Simulation summary

r2SCAN predicts that tetragonal Al24 Mn1 Ti7 [P4/mmm, tetragonal] has a G-modulus of 93 GPa and a Young's modulus E of 219 GPa.
r2SCAN gives an isolated sheet of Mo1 S2 Se2 Ta1 (+4% uniaxial strain along a shortest lattice vector) a lattice parameter along the a axis of 3.475 angstrom, a lattice parameter b of 5.732 angstrom, a mean nearest-neighbour (NN) spacing of 2.473 angstrom, a geometric thickness (center to center of the outermost atoms) of 3.175 angstrom, a shortest center-to-vertex distance in the Mo coordination polyhedron of 2.416 angstrom and a maximum distance from Mo to its first-shell neighbors of 2.570 angstrom.
HSE06 predicts that rhombohedral Al2 As3 In5 P4 [R3m, rhombohedral] (+1.6% biaxial strain in the (0001) plane) has a volume per atom of 25.8 Å³/atom.
rev-vdW-DF2 predicts that orthorhombic hydrogen iodide (HI) [Pnma, orthorhombic] has an E<sub>f</sub> of -0.17 eV/atom.
PBEsol predicts that tetragonal As1 Cd1 Pd5 [P4/mmm, tetragonal] has a lowest zone-center optical phonon frequency (negative if imaginary) of 90.53 cm⁻¹.
r2SCAN+U predicts that Rb2MnF6 [P63mc] has a spontaneous magnetization of 0.24 T.
r2SCAN gives La2S2Te [P-3m1] a calculated minimum direct band gap of 2.500 eV.
r2SCAN predicts that orthorhombic Ge2 Nd1 Pd1 [Cmcm, orthorhombic] has a n(Ge 4p) per atom summed over filled states of 2.8 and a Ge 4p-band center vs. E<sub>F</sub> (occupied states) of -3.24 eV.
r2SCAN gives tetragonal Ca1 La1 Pt1 Sr2 [P4/mmm, tetragonal] an optical reflectivity R at 450 nm of 38 %, an optical reflectivity R at 550 nm of 62 %, an optical reflectivity R at 633 nm of 67 % and an optical reflectivity R at 650 nm of 68 %.
r2SCAN gives rhombohedral ordered In<sub>0.75</sub>Al<sub>0.25</sub>Sb [R3m, rhombohedral] a lowest zone-center optical phonon frequency (negative if imaginary) of 30.36 cm⁻¹.
r2SCAN+rVV10 predicts that orthorhombic Cl2 Hg1 Tl2 [Cmcm, orthorhombic] has a n(Tl 6s) per atom summed over filled states of 1.9, a thallium 6s band centre (filled states only, valence band top at zero) of -4.65 eV, a n(Tl 6p) per atom summed over filled states of 0.9, a n(Hg 5d) per atom summed over filled states of 10, a mercury 5d band centre (filled states only, valence band top at zero) of -6.01 eV and a n(Cl 3p) per atom summed over filled states of 5.4.
r2SCAN + spin-orbit coupling gives holes in monoclinic NaSbS2 [C2/c] a max. power factor/τ (Seebeck magnitude ≥ 100 μV/K, T = 300 K) of 2.9 ×10¹⁰ W/(m K² s), a max. power factor/τ (Seebeck magnitude ≥ 100 μV/K, T = 600 K) of 8.2 ×10¹⁰ W/(m K² s) and a max. power factor/τ (Seebeck magnitude ≥ 100 μV/K, T = 900 K) of 22 ×10¹⁰ W/(m K² s).
r2SCAN gives BaAgAl2 [R-3m] a N_5d(E<sub>F</sub>) of Ba in states/(eV·Ba atom) of 0.66, a N_4d(E<sub>F</sub>) of Ag in states/(eV·Ag atom) of 0.049 and a N_3p(E<sub>F</sub>) of Al in states/(eV·Al atom) of 0.38.
HSE06 predicts that the (11-20) surface of BaPd2Ga [R-3m] (6.6 Å film) has a calculated energy gap of 0.00 eV.
HSE06 gives Mo on Si's site in 4H-SiC [P63mc] (site 2a at 0 0 0) a FWHM at 300 K of the luminescence from electron capture by a centre of charge +1 of 0.44 eV.
HSE06 gives rhombohedral Ba2 S6 Ta1 Ti1 [R-3m, rhombohedral] a calculated minimum direct band gap of 0.95 eV, a calculated band gap with SOC of 0.52 eV and a calculated smallest direct gap including spin–orbit coupling (SOC) of 0.94 eV.
r2SCAN predicts that rhombohedral Co1 Ru3 Y2(10-11) [R-3m, rhombohedral] (Ru-terminated, with Y beneath) has a workfunction of 3.27 eV.
HSE06 gives the (110) surface of LaNi2GeSb [P4/nmm] (4.3 Å film) a DOS near E<sub>F</sub> (about ±0.2 eV) of 0.416 states/eV per atom.
r2SCAN+rVV10 predicts that monoclinic C<sub>12</sub>H<sub>8</sub>B<sub>2</sub>Br<sub>2</sub>O<sub>2</sub> [P2<sub>1</sub>/c, monoclinic] has a C<sub>44</sub> of 7.0 GPa, a C<sub>55</sub> of 13.0 GPa, a C<sub>66</sub> of 2.1 GPa, a C<sub>15</sub> of -3.4 GPa, a C<sub>25</sub> of 1.5 GPa and a C<sub>35</sub> of 1.6 GPa.
r2SCAN+U predicts that orthorhombic Cu2 Ni1 O6 Te1 [I2<sub>1</sub>2<sub>1</sub>2<sub>1</sub>, orthorhombic] has a Cu spin moment magnitude (with SOC) of 0.71 μB, a Ni spin moment magnitude (with SOC) of 1.68 μB and a net spin magnetisation including spin-orbit coupling of 1.00 μB per formula unit.
r2SCAN+rVV10 shifted to the HSE06 gap predicts that monoclinic Cd2 K2 S1 Te2 [C2/m, monoclinic] has a RI (long-wavelength limit) of 2.35, an ε<sub>inf</sub> of 5.51, a n(589 nm) of 2.58, a static electronic birefringence of 0.097, a 589 nm birefringence of 0.169 and a photon energy hν at the 1 per micron onset of direct absorption of 2.50 eV.
r2SCAN+rVV10 gives monoclinic Ba1 Se6 Sn2 Zn1 [C2/c, monoclinic] a calculated minimum direct band gap of 1.02 eV and a calculated band gap with SOC of 0.98 eV.
PBEsol predicts that Li2BaTiO4 [I-42m] has an E<sub>f</sub> of -2.74 eV/atom.
r2SCAN+rVV10 gives monoclinic C<sub>6</sub>H<sub>5</sub>FN<sub>2</sub>O [P2<sub>1</sub>/c, monoclinic] an energy above hull (E<sub>hull</sub>) of 389 meV per atom, a cohesive energy of 4.94 eV/atom and a crystallographic density D<sub>x</sub> of 1.60 g/cc.
r2SCAN predicts that cubic Ga4 Ni1 [Im-3m, cubic] has a volume per atom of 16.9 Å³/atom.
r2SCAN + spin-orbit coupling gives triclinic C<sub>38</sub>H<sub>34</sub>N<sub>6</sub>O<sub>2</sub> [P-1, triclinic] a r²SCAN bandgap including SOC of 0.54 eV.
When In2Se3 (P61) is measured, the band gap is 1.81 eV (γ). HSE06 gives γ-indium sesquiselenide a calculated minimum direct band gap of 1.96 eV and a calculated band gap with SOC of 1.86 eV.
Measurements on CeSi2 (I41/amd) find a formation enthalpy of -50 kcal/mol (298 K). r2SCAN predicts that tetragonal cerium disilicide (CeSi<sub>2</sub>) [I4<sub>1</sub>/amd, tetragonal] has an E<sub>f</sub> of -0.68 eV/atom.
When GaP (F-43m) is measured, the thermal conductivity is 110 W/(m K) (300 K). Boltzmann equation in r2SCAN+rVV10 gives zincblende gallium monophosphide a relative coherence contribution to the lattice thermal conductivity at 300 K (BTE, r2SCAN) of 0.41 %, a ratio of κ<sub>L</sub> in the most conductive direction to that in the least conductive at 300 K (Boltzmann transport, r²SCAN) of 1.00, a smallest eigenvalue of the κ<sub>L</sub> tensor at 300 K (r2SCAN-BTE) of 106.58 W/m·K, a r2SCAN BTE mode-averaged phonon linewidth normalized by frequency at 300 K of 0.52 %, a lattice thermal conductivity (κ<sub>xx</sub> + κ<sub>yy</sub> + κ<sub>zz</sub>)/3 at 300 K (r2SCAN, BTE) of 106.58 W/m·K and an average lattice thermal conductivity at 300 K for a grain size of 50 nm (r2SCAN+rVV10) of 15.7 W/m·K.
r2SCAN+rVV10 gives triclinic C<sub>10</sub>H<sub>8</sub>MnN<sub>14</sub> [P-1, triclinic] a C<sub>11</sub> of 26.9 GPa, a C<sub>12</sub> of 9.5 GPa, a C<sub>13</sub> of 13.4 GPa, a C<sub>22</sub> of 26.4 GPa, a C<sub>23</sub> of 8.8 GPa and a C<sub>33</sub> of 24.6 GPa.
r2SCAN predicts that tetragonal As1 F1 Sr1 Zn1 [P4/nmm, tetragonal] has a B<sub>0</sub> of 60 GPa.
PBEsol gives As on the O site (AsO) in rhombohedral Cd1 O6 Rb2 Se2 [R-3m, rhombohedral] (1 in 24) a net magnetic moment of the simulation cell (spin only) of 1 μB and a largest local spin magnetic moment μ<sub>spin</sub> of 0.383 μB.